DFT results

crystal & symmetry & theory & mean atomic volume [A^3/atom] & measured \\
\hline
LaOBr & P4/nmm, no. 129 & HSEsol & 21 & volume = 21.31 Å³/atom (diffraction) \\